formula  space group  theory  remark  ΔEf [eV atom⁻¹]  expt.
PdPtSi4  Fdd2  r²SCAN  -  -0.30  -
CdO2Tl2  R-3m  r²SCAN  -  -0.88  -
Ba3O9Ti2Zr  P-3m1  SevenNet-0 (machine-learned potential)  -  -3.17  -
Ti2W  I4/mmm  r²SCAN  -  0.06  -
Hf3O8Sn  P2  SOGGA11  -  -2.74  -
C3H3IN2O3  P2_1/m  rVV10  -  -0.13  -
orthorhombic silicon diselenide  -  r²SCAN-L  -  -0.46  formation enthalpy -180 kJ/mol, or -0.61 eV/atom (298 K, thermochemical tables)
NbTaW4  Cmm2  SCAN  doubtful: it includes the strain energy of another functional's geometry  -0.01  -
Sr2SnI6  C2/m  MS2  doubtful: it includes the strain energy of another functional's geometry  -1.47  -
BiCl6Fr  R-3  PBEsol  -  -0.98  -
Bi8Sn3  P-1  r²SCAN+rVV10  -  0.10  -
CaNiSn3  I4mm  r²SCAN  -  -0.36  -
Cs2KTe3  Cmcm  r²SCAN+rVV10  -  -0.99  -
Cu2La  P6/mmm  PET-OMat (a learned potential that was trained on PBE), at its own relaxed structure and not DFT's  -  -0.23  -
Nb3PdRh4  Pmma  r²SCAN  -  -0.45  -
TiAlSi  Cmcm  HSE06  -  -0.54  -